When orthorhombic holmium orthoferrite is calculated with r2SCAN+U (remark: 4f levels left out), the calculated energy gap is 2.69 eV. Experiment gives it an optical gap of 2.07 eV (taking the gap as direct, at room temperature, from a Tauc plot of absorbance, on a polycrystal).
When TaMg₂N₃ in No. 36 is calculated with r²SCAN, the ⟨ħω_LO⟩ is 88 meV.
When Lu2Ge3O9 in P213 (compare: mixture) is calculated with RPBE against the same mixture relaxed again, the RPBE energy relative to the mixture of competing phases is -52 meV per atom.
When Ga₂RuSr₂ in No. 12 is calculated with r²SCAN, the spectral extent of optical hyperbolicity is 0.00 eV and the mean imaginary part of the interband dielectric function from 800 to 2500 nm is 26.
We ran r²SCAN on Ir₄Sr₃Ge₄ in No. 217 and found that its formation energy per atom is -0.71 eV atom⁻¹.
When SrAg9Bi2 in R-3m is calculated with r²SCAN, the volume-normalised absorption cross-section of a small spherical particle in water over 400–700 nm is 21 μm²/μm³ and the volume-normalised absorption cross-section of a small spherical particle in water over 700–1350 nm is 4.0 μm²/μm³.
When Al₄Rh₃ in No. 166 is calculated with r2SCAN+D4, the formation energy per atom is -0.97 eV atom⁻¹.
When the Si self-interstitial (Siᵢ) in 4H-silicon carbide is calculated with r2SCAN with HSE06 band edges (remark: further charges may be stable), the 0–0 transition energy for electron capture starting from charge state +4 is 1.66 eV, the reorganization energy for electron capture by the q = +4 defect is 0.41 eV, the luminescence peak if a centre of charge +4 captures an electron radiatively is 1.25 eV and the PL FWHM (300 K, electron capture, initial charge +4) is 0.36 eV.
We ran r2SCAN+rVV10 on ZrSe₃(001)/ScNiBi(110) and found that its W_sep is 1.06 J m⁻², its shortest interatomic distance across the interface is 2.36 angstrom and its dipole potential step across the interface is 0.76 eV.
When N on the S site (N_S) in SnCdCu₂Te₃S in No. 8 (optimal growth conditions for forming the defect) is calculated with r2SCAN+rVV10 with HSE06 band edges, the energy of formation for net charge 0 with the electron chemical potential at the VBM is 2.96 eV and the energy of formation for net charge -1 with the electron chemical potential at the VBM is 2.99 eV.
When the (0 1 0) surface of ZnAuCaSr in No. 38 (8.6 Å slab) is calculated with PET-OMAD-S (machine-learned potential), the specific surface energy is 0.58 J m⁻².
We ran r²SCAN on SnFeV₆ in No. 200 and found that its principal component of the electric field gradient at the tin site is 1.22 ×10²¹ V/m² and its EFG asymmetry parameter η at the Sn site is 0.89.
We ran r2SCAN+SOC on RhCo₃Mn₄ in No. 139 and found that its magnetic polarization J (spin only) is 1.97 T.
When Ga₉Ir₂Mg₃ in No. 71 is calculated with r²SCAN, the Ir 5d PDOS at E_F (states/eV/Ir atom) is 0.38, the Ga 4s PDOS at E_F (states/eV/Ga atom) is 0.038 and the Ga 4p PDOS at E_F (states/eV/Ga atom) is 0.21.
We ran HSE06 on PbRa₂O₄ in No. 139 and found that its formation energy per atom is -1.89 eV atom⁻¹.
When the O self-interstitial (Oᵢ) in LiNbO3-type zinc metatitanate in No. 161 is calculated with r2SCAN with HSE06 band edges, the PL FWHM (300 K, electron capture, initial charge -1) is 0.76 eV.
We ran r²SCAN on Ga₄IrSc in No. 63 and found that its Sc 3d orbital occupancy per atom is 1.8, its mean energy of the filled scandium 3d states measured from the Fermi level is -2.14 eV, its Ir 5d orbital occupancy per atom is 8.1, its mean energy of the filled iridium 5d states measured from the Fermi level is -3.17 eV, its Ga 4s orbital occupancy per atom is 1.1 and its mean energy of the filled gallium 4s states measured from the Fermi level is -6.68 eV.
When Pd12PtSb3 in P4/mmm is calculated with r²SCAN, the average Bader volume per Pd atom is 15.5 Å^3, the average Bader volume per Pt atom is 17.7 Å^3 and the average Bader volume per Sb atom is 17.0 Å^3.
When Ti-Al-C glass (35 at.% Al and 25 at.% C, balance Ti) is calculated with r²SCAN (remark: a learned potential made the glass; this method failed its lab check), the κ_e + κ_L at 100 K is 1.62 W m⁻¹ K⁻¹, the κ_e + κ_L at 150 K is 2.33 W m⁻¹ K⁻¹, the κ_e + κ_L at 200 K is 2.97 W m⁻¹ K⁻¹, the κ_e + κ_L at 250 K is 3.58 W m⁻¹ K⁻¹, the κ_e + κ_L at 400 K is 5.31 W m⁻¹ K⁻¹ and the κ_e + κ_L at 500 K is 6.45 W m⁻¹ K⁻¹.
When sulphur dioxide in No. 41 is calculated with r2SCAN+rVV10, the bulk modulus B is 12 GPa.
We ran r²SCAN on RhPt2B in Cm and found that its principal component of the electric field gradient at the rhodium site is 2.79 ×10²¹ V/m², its principal component of the electric field gradient at the boron site is 0.45 ×10²¹ V/m², its EFG asymmetry parameter η at the B site is 0.51, its B quadrupolar coupling constant C_Q (absolute value) is 0.444 MHz and its B NQR frequency ν_NQR (highest line) is 0.232 MHz.
We ran r²SCAN on InBi₂SrO₆ in No. 146 and found that its net spin moment is 0.09 Bohr magnetons per atom.
When Ta₂AmRb₂O₇ in No. 139 is calculated with r²SCAN, the absolute value of the spin moment μ_S at the Am site (SOC included) is 6.09 μB.
We ran r²SCAN on AlRh₂Sr₂ in No. 15 and found that its mean imaginary part of the interband dielectric function from 800 to 2500 nm is 25.